1. NaLi3SiO4 (I4_1/a), nitrogen dopant on an oxygen site (N_O), site 16f at 0.05 0.42 0.7: r²SCAN with HSE06 band edges (+/0) donor level above the valence band 1.50 eV, (+/0) donor level below the conduction band 4.97 eV, (0/−) acceptor level above the valence band 3.16 eV, (0/−) acceptor level below the conduction band 3.31 eV
2. ZrGeO4 (I41/a), electrons: HSE06 + spin-orbit coupling maximum PF/τ at 300 K 23 ×10¹⁰ W/(m K² s), maximum PF/τ at 600 K 43 ×10¹⁰ W/(m K² s), maximum PF/τ at 900 K 51 ×10¹⁰ W/(m K² s)
3. YPd5As2 (Immm): r²SCAN shortest Pd–As bond length 2.38 angstrom, shortest Y–As bond length 3.06 angstrom
4. CuMnS2 (Pmma): r²SCAN absorption cross section per particle volume (C_abs/V) for a small sphere immersed in water, 400 to 700 nm 17 μm²/μm³, absorption cross section per particle volume (C_abs/V) for a small sphere immersed in water, 700 to 1350 nm 11 μm²/μm³
5. amorphous HfO2, interstitial Au, mean over sites: r²SCAN (remark: the same calculation in HSE06 failed its lab check; a learned potential made the glass) (3+/2+) triple donor level above the valence band 0.96 eV, (2+/+) double donor level above the valence band 0.51 eV, (+/0) donor level above the valence band 2.91 eV, (0/−) acceptor level above the valence band 2.14 eV, (3+/+) transition level above the valence band 0.74 eV, (+/−) transition level above the valence band 2.53 eV
6. C8H16N2O12Se2V2 (P-1): HSE06 highest V on-site moment magnitude within atom-centered spheres 0.70 Bohr magnetons, highest O on-site moment magnitude within atom-centered spheres 0.11 Bohr magnetons
7. AgZnInSe3 (Cm), vacancy on the indium sublattice (V_In), in the growth that favours it most: r²SCAN+rVV10 with HSE06 band edges (remark: further charges may be stable) E_f(q = +1, EF = E_VBM) 2.19 eV, E_f(q = -1, EF = E_VBM) 2.61 eV, E_f(q = -2, EF = E_VBM) 2.79 eV, E_f(q = -3, EF = E_VBM) 3.88 eV
8. SrCr2SnO6 (R3), at 600 K: r²SCAN+U lattice contribution to the thermal conductivity along a within one grain of size 100 nm 3.2 W m⁻¹ K⁻¹, b-axis lattice thermal conductivity of a single 100 nm grain 3.2 W m⁻¹ K⁻¹, intragranular κ_lat along the c axis (grain size 100 nm) 3.1 W m⁻¹ K⁻¹
9. NbVO4 (P2/c): r²SCAN+U largest spin magnetic moment in an atom-centered sphere 1.51 Bohr magnetons
10. HfTi2Cu3 (P-3m1), on the lattice of HfTi2Zn3: PBEsol DOS near EF (about ±0.2 eV) 0.908 states/eV per atom, degree of spin polarisation around EF 16.81 %, largest atomic spin magnetic moment 0.768 Bohr magnetons
11. Zr0.5Mn0.5Pt3 (Pm-3m), random alloy: r²SCAN mixing energy -11.9 meV atom⁻¹, enthalpic interaction parameter -0.190 eV per shared site, net spin magnetic moment per atom 0.61 μB/atom, ρ 17.46 g cm⁻³, deviation from Vegard's law, (V − V_Vegard)/V_Vegard 0.4 %
12. K2LiTmCl6 (P2_1/c): HSE06 (remark: 4f levels left out) calculated minimum direct band gap 6.99 eV
13. Mg3Ga2Al (Ibam): PET-OMat-S (machine-learned potential) lowest zone-centre optic mode frequency (negative when imaginary) 79.76 cm⁻¹
14. Bi2Te3 (0001) (R-3m)/RbLaS2 (0001) (R-3m): r²SCAN+rVV10 work of separation 0.21 J m-2, closest atomic contact across the interface 3.81 angstrom
15. Na2Ga2GeO6 (C2/m), vanadium dopant on a gallium site: r²SCAN with HSE06 band edges (2+/+) double donor level above the valence band 1.45 eV, (2+/+) double donor level below the conduction band 3.70 eV, (+/0) donor level above the valence band 2.63 eV, (+/0) donor level below the conduction band 2.52 eV, (0/−) acceptor level above the valence band 4.66 eV, (0/−) acceptor level below the conduction band 0.49 eV
16. C2H12FeN10O6 (P-1): r²SCAN+rVV10 mean on-site force constant Φii of Fe 217 N/m, mean on-site force constant Φii of C 804 N/m, mean on-site force constant Φii of O 534 N/m, mean on-site force constant Φii of N 587 N/m, mean on-site force constant Φii of H 236 N/m
17. CoPd5Se4 (I222): r²SCAN (remark: the magnetic order is undecided) net spin moment 0.00 μB/atom
18. RbMnTiSe3 (P2_1/m): r²SCAN+rVV10 calculated Eg 0.55 eV
19. SnGe2O4 (P4_2/mbc), 119Sn Mössbauer spectrum: r²SCAN chemical isomer shift of tin relative to SnO2 or CaSnO3 0.17 mm/s, Sn quadrupole splitting -0.23 mm/s, EFG Vzz (Sn) 2.55 ×10²¹ V/m², (Vxx − Vyy)/Vzz at the Sn site 0.82
20. Sr2RuPdN (P4/mmm): r²SCAN interband part of Im ε(ω) at a photon energy of 3 eV 5.9, interband part of Im ε(ω) at a photon energy of 5 eV 2.9
21. KSr(BH4)3 (Pna2_1): r²SCAN bulk modulus K 14 GPa
22. CaMgIn5 (P4/mmm): r²SCAN C11 66.5 GPa, C12 15.6 GPa, C13 35.2 GPa, C33 60.3 GPa, C44 21.4 GPa, C66 10.9 GPa
23. AlRuO4 (P2_1/c): r²SCAN critical temperature for antiferromagnetic order 278 K, mean-field ordering temperature 428 K, ΘCW -435 K, magnon energy bandwidth 97 meV, fastest spin-wave speed 39 km/s, lowest spin-wave speed c_min 16 km/s
24. Mg3WN3 (Cmcm), electrons: r²SCAN + spin-orbit coupling (remark: The undoped crystal's own electrons and holes change the coefficient by 10 μV/K or more up to 10²⁰ per cm³ at 300 K, up to 10²⁰ at 600 K and up to 10²¹ at 900 K, and the second set's often at heavier doping and lower temperature too. Those values, of which some even have their sign reversed, hang on the overlap, and on giving electrons and holes the same relaxation time. r2SCAN can close a real gap) thermoelectric power (TEP) at 900 K with doping of 1e+18 per cubic centimetre -5 uV/K, thermoelectric power (TEP) at 900 K with doping of 1e+19 per cubic centimetre -5 uV/K, thermoelectric power (TEP) at 900 K with doping of 1e+20 per cubic centimetre -6 uV/K, thermoelectric power (TEP) at 900 K with doping of 1e+21 per cubic centimetre 4 uV/K
25. AgMgSnSe4 (Imma): r²SCAN+rVV10 C11 111 GPa, C12 52.7 GPa, C13 36.0 GPa, C22 87.3 GPa, C23 38.1 GPa, C33 38.1 GPa
26. CaY15O24 (C2): r²SCAN bulk modulus K 143 GPa
27. Ba4Pd (I4/mmm): r²SCAN+rVV10 unscreened intraband plasma energy 2.02 eV, lowest bare plasma energy over all polarisations 1.82 eV, first (lowest) plasmon energy 4.84 eV, photon-energy span of the clear window above the plasmon 0.00 eV, −ε1/ε2 at 633 nm 0.59, solar absorptance αs (opaque) 46 %
28. chalcostibite CuSbS2 (Pnma), -1.5% uniaxial strain along [100]: r²SCAN (remark: without LO-TO splitting) highest phonon wavenumber at q = 0 (without LO–TO splitting) 343 cm⁻¹; vs expt.: CuSbS2 (chalcostibite, Pnma): highest zone-centre phonon = 335 cm⁻¹ (film, Raman)
29. Ag2BeSnSe4 (I-4): r²SCAN+rVV10 calculated minimum direct band gap 0.87 eV
30. CaMg6Ga2 (P4/mmm): r²SCAN shear modulus μ 26 GPa, tensile modulus 65 GPa
31. CsTl2Zn2Cl7 (R32): r²SCAN+rVV10 average Bader volume of Cs 38.3 Å³, average Bader volume of Tl 35.9 Å³, average Bader volume of Zn 12.5 Å³, average Bader volume of Cl 33.2 Å³
32. Sc2RePt3Si4 (P-4m2): MS0 atomic volume 16.2 A^3/atom